| Formula | Symmetry | System | expt. | Method | Result |
|---|---|---|---|---|---|
| Fe(BF4)F | C2/c | (001) surface, ending in half a plane of Fe over F, from the bulk band edges | - | HSE06 | surface electron affinity 2.4 eV |
| tetragonal ordered Sr0.5Ca0.5Sn3 | #123 | - | - | r²SCAN | Ca quadrupolar coupling constant C_Q (absolute value) 0.286 MHz; position of the highest-frequency peak in the calcium NQR spectrum 0.061 MHz |
| LiNbO3-type ZnTiO3 | #161 | - | ZnTiO3 (ilmenite, R-3): static permittivity 19 (ceramic, microwave, 10 GHz) | r²SCAN+D3(BJ)-ATM | ε_s 33 |
| orthorhombic Ca3MgZn | #63 | - | - | r²SCAN | average Bader volume of Ca 19.6 Å^3; average Bader volume of Mg 46.5 Å^3; average Bader volume of Zn 47.9 Å^3 |
| trigonal Ti4In2CO | #164 | - | - | GGA-PBEsol | minimum optical phonon frequency ω_min at the Γ point (imaginary modes negative) 66.03 cm-1; 300 K lattice-scattering resistivity in the basal plane 42.39 μΩ cm; phonon-limited resistivity along the c axis at room temperature 178.6 μΩ cm; dimensionless electron–phonon coupling λ_el-ph 0.536; electron mean free path (EMFP) at room temperature 5.129 nm |
| YCoGe2 | Cmcm | - | - | r²SCAN | resistivity ρ at 300 K 21 μΩ cm |
| B20 RhGe | - | - | band gap 0 eV (metallic, no gap) | r²SCAN | theoretical E_gap 0.0 eV |
| Cu7Ag | Cmmm | - | - | r²SCAN | mean Bader effective charge Q_B of Cu 0.02 e; mean Bader effective charge Q_B of Ag -0.12 e |
| NaSc3S4 | R-3m | wavelength: 633, thickness: 10 | - | GGA-PBEsol | plasma energy (minimum over polarisation directions) 1.13 eV; intermediate-to-maximum principal plasma frequency ratio 1; width of the transparency window above the lowest plasmon 0.31 eV; R at 633 nm 15 %; plasmonic FOM (−Re ε/Im ε) at 633 nm 0.00; perceptual lightness L* 42 |
| monoclinic Rb2KUBr6 | #12 | - | - | r²SCAN+U | average volume per atom 41 Å³/atom |
| BaZn(BO3)F | P-6 | - | - | r²SCAN | bulk modulus B_0 92 GPa |
| quadruple perovskite CaCu3Fe4O12 | #204 | - | - | r²SCAN+U | average volume per atom 10 Å³/atom |